Computed values

Compound & Space group & System & Method & Result & experiment \\
\hline
A15 V3Sn & Pm-3n & - & r2SCAN & volume 15.0 Å³/atom & volume = 15.39 Å³/atom (diffraction) \\
tetragonal AlCaO$_{4}$Y & I4mm & conduction-band electrons & r²SCAN with spin–orbit coupling & highest power factor over relaxation time (300 K) 3.3 ×10¹⁰ W/(m K² s); highest power factor over relaxation time (600 K) 9.0 ×10¹⁰ W/(m K² s); highest power factor over relaxation time (900 K) 16 ×10¹⁰ W/(m K² s) & - \\
monoclinic GaIr$_{2}$Zr$_{2}$ & C2/c & - & r2SCAN & mean interband ε2 from 800 to 2500 nm 39 & - \\
6H-H$_{3}$MgRb & - & at T = 300 K & r2SCAN & median free path (heat carriers) 90 nm; median speed (heat carriers) 2.8 km/s; median lifetime (heat carriers) 32 ps & - \\